Computed values

[HSE06 hybrid DFT] Sn2CrF11 (space group Iba2): computed minimum vertical gap between the valence and conduction bands = 4.32 eV, computed band gap including spin-orbit coupling = 4.32 eV
[HSE06 hybrid DFT] ε-lutetium sulfide: computed minimum vertical gap between the valence and conduction bands = 3.85 eV, computed band gap including spin-orbit coupling = 3.44 eV [observed: band gap = 3.2 eV]
[HSE06 hybrid DFT] NdGdH2Cl4 (space group P-6m2) (remark: 4f levels left out): computed minimum vertical gap between the valence and conduction bands = 5.22 eV
[HSE06 hybrid DFT] RbCsAsH (space group Cm): computed minimum vertical gap between the valence and conduction bands = 1.91 eV, computed band gap including spin-orbit coupling = 1.68 eV
[HSE06 hybrid DFT] Na2Cd(SO4)2 (sodium cadmium sulfate) (space group C2/c): computed minimum vertical gap between the valence and conduction bands = 6.24 eV, computed band gap including spin-orbit coupling = 6.00 eV
[HSE06 hybrid DFT] AlYSe3 (space group Pm): computed minimum vertical gap between the valence and conduction bands = 2.51 eV, computed band gap including spin-orbit coupling = 2.44 eV
[HSE06 hybrid DFT] C13H18O2 (space group P-1): computed minimum vertical gap between the valence and conduction bands = 5.78 eV, computed band gap including spin-orbit coupling = 5.78 eV
[HSE06 hybrid DFT] CdHg2F6 (space group P42/mnm): computed minimum vertical gap between the valence and conduction bands = 2.87 eV, computed band gap including spin-orbit coupling = 2.74 eV, computed spin-orbit-corrected direct band-gap energy = 2.74 eV
[HSE06 hybrid DFT] PbTl3Cs3Br8 (space group R-3m): computed minimum vertical gap between the valence and conduction bands = 4.04 eV, computed band gap including spin-orbit coupling = 3.62 eV, computed spin-orbit-corrected direct band-gap energy = 3.68 eV
[HSE06 hybrid DFT] CoS (space group P4/m): computed minimum vertical gap between the valence and conduction bands = 2.54 eV
[HSE06 hybrid DFT] C4H6N4 (space group C2/c): computed minimum vertical gap between the valence and conduction bands = 3.15 eV, computed band gap including spin-orbit coupling = 3.13 eV
[HSE06 hybrid DFT] WSeS (space group P-3m1): computed minimum vertical gap between the valence and conduction bands = 2.11 eV, computed band gap including spin-orbit coupling = 1.33 eV [observed: WSeS (P3m1): optical gap = 1.84 eV (film, 1 layer, photoluminescence band centre); WSeS (alloy, P63/mmc): optical gap = 1.77 eV (1 layer, micro-photoluminescence peak)]